| Element | Ionization potential (kJ/mol) |
|---|---|
| aluminum (Al) | 578 |
| silicon (Si) | 787 |